First-principles data

K$_{3}$Ag$_{3}$SbAs in No. 160, P = 6 GPa by hybrid DFT (HSE06) => atomic volume 25 A^3/atom
Hf$_{2}$MoSiC$_{4}$ in No. 156, P3m1 ordering, 30% unlike pairs by DFT-PBEsol => atomic volume 13 A^3/atom
CaNi$_{2}$Ga in No. 166 by DFT (r2SCAN) => atomic volume 18 A^3/atom
Na$_{2}$InCrSe$_{4}$ in No. 10 by DFT (r2SCAN) => atomic volume 22 A^3/atom
Sr$_{2}$Ir$_{2}$Zn$_{3}$Cd in No. 6 by r²SCAN+rVV10 => atomic volume 23 A^3/atom
CoIr$_{5}$ in No. 65 by DFT (r2SCAN) => atomic volume 14 A^3/atom
BaPtAu$_{4}$ in No. 65 by DFT-PBEsol => atomic volume 21 A^3/atom
15R-zinc sulfide, biaxial ε$_{∥}$ = +4.5%, (0001) plane by Stillinger-Weber (force field) => atomic volume 21 A^3/atom; vs experiment: unstrained ZnS (15-layer polytype, R3m): volume = 19.85 Å³/atom (diffraction)
PtP2O7 in P21/c by DFT (r2SCAN) => atomic volume 12 A^3/atom; vs experiment: volume = 12.11 Å³/atom (diffraction)
ZrMn4As2 in P42/mnm by DFT (r2SCAN) => atomic volume 15 A^3/atom
PtNiCuAl$_{3}$ in No. 156, +2.4% uniaxial deformation along [1-100] by r²SCAN+rVV10 => atomic volume 13 A^3/atom
CsReCl$_{6}$ in No. 166, P = 2 GPa by MACE-MPA-0 (machine-learned potential) => atomic volume 29 A^3/atom
PtSSe in P-3m1 by DFT (LDA) (remark: doubtful: it relaxed to a cell whose proportions differ from the given one's by over 8%) => atomic volume 18 A^3/atom
La2RuPt3Ge4 in P-4m2 by DFT (r2SCAN) => atomic volume 19 A^3/atom
BaSrCdAs$_{2}$ in No. 36 by DFT (r2SCAN) => atomic volume 31 A^3/atom
TlBa$_{2}$LaSe$_{4}$ in No. 10 by r²SCAN+rVV10 => atomic volume 33 A^3/atom
rubidium hydrosulfide in No. 63 by DFT-PBEsol => atomic volume 25 A^3/atom
BaBi3O4SeI in Pm by DFT (r2SCAN) => atomic volume 23 A^3/atom
SrTiPd$_{2}$ in No. 123 by DFT (r2SCAN) => atomic volume 20 A^3/atom
Be$_{0.25}$Mn$_{0.75}$Se in No. 216, randomly mixed alloy by DFT (r2SCAN) => atomic volume 23 A^3/atom
Zr$_{2}$AgAuCd$_{4}$ in No. 38 by SOGGA => atomic volume 19 A^3/atom
barium zirconate in No. 140, biaxial ε$_{∥}$ = +1.5%, (001) plane by PET-OMat-S+D3(BJ) (machine-learned potential) (remark: doubtful) => atomic volume 15 A^3/atom; vs experiment: unstrained BaZrO3 (Pm-3m): volume = 14.73 Å³/atom (diffraction)
LiScS$_{2}$ in No. 166 by hybrid DFT (HSE06) => atomic volume 18 A^3/atom
Nb$_{4}$GaC$_{2}$As in No. 187 by DFT (r2SCAN) => atomic volume 14 A^3/atom